Computed values

Ti2TaAl3 in Cmmm, -3.6% uniaxial strain along [100], other dimensions held by PBEsol+DMFT → largest local d moment surviving at long times in the paramagnet 0.210 μB, max. d-shell μ_inst 1.633 μB, mass enhancement m*/m 1.161
orthorhombic Bi5 La2 Sn1 in Cmmm by r2SCAN+rVV10 → width of the energy range where the principal components of Re ε differ in sign 0.00 eV, average interband contribution to Im(ε) in the 800–2500 nm range 49
hexagonal-diamond Ge in P63/mmc, +3% shear strain between [0001] and [11-20] by BEEF-vdW → frequency of the lowest Γ-point optical mode (negative values denote imaginary frequencies) 61.52 cm^-1
orthorhombic La1 Si2 Sr1 in Cmcm by DFT-r2SCAN → principal EFG component V_zz at the Si site 2.72 ×10²¹ V/m², asymmetry parameter of the electric field gradient at Si 0.96
orthorhombic As1 Cr1 Na1 O1 in Pmma by DFT-HSE06 → calculated energy gap 0.00 eV
orthorhombic Co2 F8 Fe1 Na1 in Cmmm by r2SCAN+U → separation of the two highest valence bands in the VBM spin channel 0.00 eV
triclinic C₆H₂₃N₃NiO₇Te in P-1 by DFT-HSE06 → total magnetic moment per atom 0.05 μB per atom
triclinic C₄H₁₆B₅NO₁₁ in P1, (001) in-plane biaxial strain of +1.5% by HSE06+D3 → electron effective mass 0.73 mₑ
cubic Co1 Fe1 Sn1 Zr1 in F-43m by DFT-r2SCAN → magnitude of the Fe spin magnetic moment with spin-orbit coupling 1.89 μB, magnitude of the Co spin magnetic moment with spin-orbit coupling 1.38 μB
Ti3TaC4 in Pm-3m by DFT-r2SCAN → E_form -0.96 eV per atom
hexagonal Fe1 In3 Zr2 in P6₃/mmc, constrained to the Zr₂FeAl₃ lattice by DFT-PBEsol → elastic constant C13 158.5 GPa, elastic constant C33 391.4 GPa, elastic constant C44 124.7 GPa, isotropic Poisson ratio (VRH) 0.291, isotropic aggregate V_P 6.353 km/s, aggregate shear-wave velocity V_S 3.446 km/s
amorphous SiYBOx (Si:Y:B = 76:17:7) by DFT-r2SCAN (remark: a learned potential made the glass) → total dielectric constant (electronic + ionic) 5.474
cubic C6 N6 Ni1 Pt1 in Fm-3m by DFT-r2SCAN → bulk modulus B 63 GPa
MnOs in Pm-3m by DFT-r2SCAN → total magnetic moment per atom 1.51 μB per atom
tetragonal Ge2 Y1 in I4/mmm by HSE03 → frequency of the lowest Γ-point optical mode (negative values denote imaginary frequencies) 106.4 cm^-1
Nb (110) (Im-3m) on SrZn₂As₂ (10-11) (P-3m1), fit 3 by r2SCAN+rVV10 → minimum distance across the interface d_min 2.53 Å, interface dipole 1.43 eV
rhombohedral Ga1 In8 Sn6 in R-3 by DFT-r2SCAN → E_form 0.11 eV per atom
tetragonal In1 Rb1 Te2 in I4/mcm by r2SCAN+rVV10 → ε_s 9.5
hcp Au by WC+SOC → calculated energy gap 0.00 eV [measured: Au (Fm-3m): band gap 0 eV (a metal, no gap)]
Y2Pd6Si in R-3m by DFT-r2SCAN → (ρλ)_max (worst transport axis) 25.0 ×10⁻¹⁶ Ω m²
rhombohedral Ga1 Mg2 O6 Sb1 in R3 by DFT-r2SCAN → Mg phonon band center 342 cm^-1, Ga phonon band center 222 cm^-1, Sb phonon band center 246 cm^-1, O phonon band center 473 cm^-1
CuSc5S8 in F-43m, at 300 K by DFT-r2SCAN → phonon thermal conductivity 4.2 W m⁻¹ K⁻¹, lattice thermal conductivity κ_l in the absence of isotopic disorder 4.2 W m⁻¹ K⁻¹, κ_L at 100 nm grain size 2.5 W m⁻¹ K⁻¹, phonon thermal diffusivity 2.4 mm²/s, volumetric specific heat at constant volume 1.77 MJ/(m³ K), heat-capacity-weighted anharmonic linewidth-to-frequency ratio in percent 2.0
tetragonal Al1 S1 in I4/mmm by DFT-PBEsol → atomic volume 17.1 Å³ per atom
Pt3Ni2In in P4/mmm by MS0 (remark: doubtful) → atomic volume 14.2 Å³ per atom